Compound; Space group; Case; experiment; Theory; Result
tetragonal In₄GaN₅ (indium gallium nitride); I4̄, no. 82; +2.4% biaxial strain in the (001) plane; -; DFT-r2SCAN; "unit-cell edge length a 7.919 Å; c-axis lattice parameter 4.745 Å; theoretical density 6.687 g/cm^3; avg. NN distance r_NN 2.069 Å; smallest first-neighbour distance of nitrogen 1.977 Å; distance from nitrogen to the furthest atom in its first coordination sphere 2.183 Å"
orthorhombic Ba₂YGaTe₅ (barium yttrium gallium telluride); Cmc2₁, no. 36; -; a = 4.441, b = 20.035, c = 14.053 Å (153 K, diffraction, on the paper's own axes); revTPSS; "unit-cell edge length a 4.484 Å; b-axis length 20.261 Å; c-axis lattice parameter 14.059 Å"
MoSi7C8; P3m1; Ge substituting for Si (site 3 of 7), 14.3% Ge; -; DFT-r2SCAN; "unit-cell edge length a 3.106 Å; c-axis lattice parameter 20.77 Å; ⟨d_NN⟩ (dopant site, 4-fold coordination) 1.943 Å; change in average atomic volume 1.865 %"
CaBe2Ge2-type YIr₂Si₂; -; -1.2% uniaxial strain along [001]; unstrained YIr2Si2 (P4/nmm): a = 4.094, c = 9.686 Å (powder XRD); DFT-r2SCAN; "unit-cell edge length a 4.129 Å; c-axis lattice parameter 9.708 Å; theoretical density 10.62 g/cm^3; avg. NN distance r_NN 2.531 Å; smallest first-neighbour distance of silicon 2.345 Å; distance from silicon to the furthest atom in its first coordination sphere 2.422 Å"
monoclinic C₆H₁₈SSi₂; C2/c, no. 15; at 6 GPa; -; HSE06+D3; "unit-cell edge length a 17.22 Å; b-axis length 5.021 Å; c-axis lattice parameter 10.53 Å; theoretical density 1.464 g/cm^3; avg. NN distance r_NN 1.180 Å; smallest first-neighbour distance of hydrogen 1.083 Å"
BaSbO3; Pm-3m; at 2 GPa; -; DFT-r2SCAN; "unit-cell edge length a 4.213 Å; theoretical density 6.820 g/cm^3; avg. NN distance r_NN 2.281 Å; average Sb-site bond length (6 nearest neighbors) 2.106 Å"
orthorhombic WTiMo₂Te₈ (tungsten titanium molybdenum telluride); Imm2, no. 44; -2.4% uniaxial strain along [010]; -; r2SCAN+rVV10; "unit-cell edge length a 3.590 Å; b-axis length 27.39 Å; c-axis lattice parameter 6.260 Å; theoretical density 7.793 g/cm^3; avg. NN distance r_NN 2.729 Å; smallest first-neighbour distance of molybdenum 2.728 Å"
cubic HfRu₂Ge (hafnium ruthenium germanide); Fm3̄m, no. 225; -; -; DFT-r2SCAN; "unit-cell edge length a 6.215 Å; theoretical density 12.54 g/cm^3; avg. NN distance r_NN 2.691 Å"
hexagonal RbBrF₂; P6₃/mmc, no. 194; Te_Br defect, 1 in 8; -; DFT-r2SCAN; "unit-cell edge length a 4.571 Å; c-axis lattice parameter 11.97 Å; change in average atomic volume 0.465 %"
tetragonal SrRhGeSi₂; I4mm, no. 107; As_Si defect, 1 in 10; -; DFT-r2SCAN; "unit-cell edge length a 4.312 Å; c-axis lattice parameter 10.17 Å; ⟨d_NN⟩ (dopant site, 4-fold coordination) 2.585 Å; change in average atomic volume 0.854 %"
tetragonal Zn₅SSe₄; I4̄, no. 82; Te_Se defect, 1 in 16; -; DFT-r2SCAN; "unit-cell edge length a 8.904 Å; c-axis lattice parameter 5.632 Å; ⟨d_NN⟩ (dopant site, 4-fold coordination) 2.593 Å; change in average atomic volume 1.202 %"
D022 titanium trialuminide; -; -; a = 3.846, c = 8.607 Å; rev-vdW-DF2; "unit-cell edge length a 3.831 Å; c-axis lattice parameter 8.601 Å"
C15 ZrMo₂; -; -; a = 7.588 Å (C15); vdW-DF-cx; unit-cell edge length a 7.541 Å
hexagonal intermetallic Y₃Pt₂Au₃; P6̄2m, no. 189; -; -; DFT-r2SCAN; "unit-cell edge length a 7.346 Å; c-axis lattice parameter 3.655 Å; theoretical density 12.13 g/cm^3; avg. NN distance r_NN 2.901 Å"
trigonal intermetallic Ru₃IrCo₃; P3m1, no. 156; Ni_Co defect (site 1 of 6), 5.56% Ni; -; DFT-PBEsol; "unit-cell edge length a 2.641 Å; c-axis lattice parameter 28.65 Å; ⟨d_NN⟩ (dopant site, 12-fold coordination) 2.589 Å; change in average atomic volume 0.101 %"
BaSi4O9; P-6c2; Ge substituting for Si (6-fold site), 1 in 8; -; DFT-r2SCAN; "unit-cell edge length a 6.556 Å; c-axis lattice parameter 9.485 Å; ⟨d_NN⟩ (dopant site, 6-fold coordination) 1.875 Å; change in average atomic volume 2.460 %"
orthorhombic Ga₂AlAs₃ (gallium aluminum arsenide); Cmc2₁, no. 36; -1% uniaxial strain along [100]; -; DFT-HSE06; "unit-cell edge length a 3.965 Å; b-axis length 20.85 Å; c-axis lattice parameter 6.596 Å; theoretical density 4.765 g/cm^3; avg. NN distance r_NN 2.447 Å; smallest first-neighbour distance of arsenic 2.443 Å"
monoclinic ZrTa₂MoSi₂ (zirconium tantalum molybdenum silicide); Cm, no. 8; -; -; DFT-r2SCAN; "unit-cell edge length a 8.645 Å; b-axis length 5.099 Å; c-axis lattice parameter 6.175 Å; theoretical density 10.28 g/cm^3; avg. NN distance r_NN 2.607 Å; β (conventional cell) 134.1 °"
K2NaYCl6; R-3; -1.5% biaxial strain in the (0001) plane; -; DFT-HSE06; "unit-cell edge length a 7.404 Å; c-axis lattice parameter 18.50 Å; theoretical density 2.284 g/cm^3; avg. NN distance r_NN 2.740 Å; smallest first-neighbour distance of sodium 2.786 Å; distance from sodium to the furthest atom in its first coordination sphere 2.786 Å"
orthorhombic SnGa₂O₄ (tin gallium oxide); Ama2, no. 40; -; -; DFT-HSE06; "unit-cell edge length a 8.499 Å; b-axis length 9.628 Å; c-axis lattice parameter 5.183 Å"
orthorhombic PrLuSe₃ (praseodymium lutetium selenide); Cmcm, no. 63; -; a = 4.005, b = 12.996, c = 9.865 Å (single crystal, 193 K, single-crystal X-ray diffraction, on the paper's own axes); DFT-PBE; "unit-cell edge length a 4.051 Å; b-axis length 13.168 Å; c-axis lattice parameter 10.004 Å"
trigonal BaScRhO₆ (barium scandium rhodium oxide); P3̄1c, no. 163; -; -; DFT-r2SCAN; "unit-cell edge length a 5.343 Å; c-axis lattice parameter 11.29 Å; theoretical density 4.536 g/cm^3; avg. NN distance r_NN 2.010 Å; smallest first-neighbour distance of rhodium 1.903 Å; distance from rhodium to the furthest atom in its first coordination sphere 1.903 Å"
orthorhombic C₆H₆O₇; P2₁2₁2₁, no. 19; at 1 GPa; C6H6O7 (P212121): a = 6.266, b = 8.659, c = 13.504 Å (292 K, diffraction, on the paper's own axes); r2SCAN+D3(BJ); "unit-cell edge length a 6.143 Å; b-axis length 8.237 Å; c-axis lattice parameter 13.18 Å; theoretical density 1.893 g/cm^3; avg. NN distance r_NN 1.129 Å; smallest first-neighbour distance of oxygen 0.986 Å"
Ti4CoNiAl5; Pm; -; -; DFT-r2SCAN; "unit-cell edge length a 6.798 Å; b-axis length 2.969 Å; c-axis lattice parameter 8.359 Å; theoretical density 4.383 g/cm^3; avg. NN distance r_NN 2.506 Å; β (conventional cell) 94.39 °"